Simulation summary

Calculations on HfZrFeRh (F-43m) with r²SCAN yield an absorption cross section per particle volume (C_abs/V) for a small sphere immersed in water, 400 to 700 nm of 14 μm²/μm³ and an absorption cross section per particle volume (C_abs/V) for a small sphere immersed in water, 700 to 1350 nm of 5.9 μm²/μm³. With r²SCAN, we obtain for HfMnIr2 (P4/mmm) a mean atomic volume of 15.6 A^3/atom. With r²SCAN, we obtain for V substituting for Al in rhombohedral BiAlO3 (R3c) (12.5% V) an a-axis length of 5.402 Å, a cell length c of 13.41 Å, an average bond length at the dopant site (6 nearest neighbors) of 2.001 Å and a change in average atomic volume of 1.494 %. With HSE, we obtain for SnSe (tin selenide) (Pnnm) a calculated band-gap energy of 0.69 eV. When SnSe (orthorhombic alpha-SnSe, Pnma) is measured, the band gap is 0.96 eV (single crystal, 300 K). With r²SCAN, we obtain for La3Al4Si6 (P-3m1) a mean atomic volume of 21.8 A^3/atom. Calculations on TaSb3O7 (P-1) with a fit to the RPA's screening (on r²SCAN's bands) yield a range-separation parameter μ of 1.32 Å⁻¹. With r²SCAN, we obtain for LaPt2 (Cmcm) a bulk modulus B_0 of 131 GPa. Calculations on PtC10N2H8Cl2F2 (P-1) with r²SCAN+rVV10 yield a ratio of bulk to shear moduli (K/G) of 2.42, a v_l of 2.89 km/s, a transverse acoustic velocity of 1.49 km/s, a mean sound speed of 1.67 km/s, a Debye temperature of 221 K and a κ_L,min of 0.64 W m⁻¹ K⁻¹. With HSE06 + SOC, we obtain for the interface of Zn0.375Mg0.625S0.1875Te0.8125 with ZnTe, strained to ZnTe (001) a conduction band offset E_c(ZnTe) − E_c(Zn0.375Mg0.625S0.1875Te0.8125) of 0.217 eV, a valence band offset E_v(Zn0.375Mg0.625S0.1875Te0.8125) − E_v(ZnTe) of -0.543 eV, a calculated band gap E_g of Zn0.375Mg0.625S0.1875Te0.8125 of 2.315 eV and a calculated band gap E_g of ZnTe of 1.989 eV. Calculations on Ti4Ta2Sn3C3 (C2/c) with r²SCAN yield an E_f of -0.68 eV atom⁻¹. With r²SCAN, we obtain for Cr2Cu5Ga3 (R3m) a magnetic moment per atom of 0.00 μ_B/atom. Calculations on non-crystalline zirconium silicon oxynitride (Si/(Zr+Si) = 0.33, N/(N+O) = 0.22) with r²SCAN+rVV10 (remark: a learned potential made the glass; this method failed its lab check; its conductivities tend to be low) yield an AF thermal conductivity at 300 K of 0.901 W m⁻¹ K⁻¹ and a thermal diffusivity at 300 K of 0.396 mm²/s. With r²SCAN, we obtain for Ti2NiIr2AuAl2 (P-4m2) an elastic constant C11 of 251 GPa, an elastic constant C12 of 157 GPa, an elastic constant C13 of 176 GPa, an elastic constant C33 of 283 GPa, an elastic constant C44 of 93.3 GPa and an elastic constant C66 of 113 GPa. Calculations on Rb2ScCl5 (P4/mmm) with N12-SX yield a calculated minimum vertical band gap of 4.957 eV. Calculations on KCaF3 (Pm-3m) with r²SCAN shifted to the HSE06 gap yield a lowest photon energy with direct absorption coefficient α_dir ≥ 10 μm⁻¹ of 9.40 eV, a direct contribution to the absorption coefficient at 589 nm of 0.00 per μm and a limiting efficiency of a 0.5-micrometre-thick solar cell based on the direct absorption spectrum of 0.0 %. With r²SCAN, we obtain for TiCr2Mn (F-43m) an unscreened plasma energy of the conduction electrons of 4.01 eV, an energy of the lowest plasmon mode of 9.72 eV, a localised surface plasmon Q factor (−ε_1/ε_2) for 633 nm light of 0.08, a solar energy absorption of an opaque layer of 42 %, a visible light transmission (VLT) through a 10 nm film of 23 % and an avg. Im ε_inter for λ from 800 to 2500 nm of 41.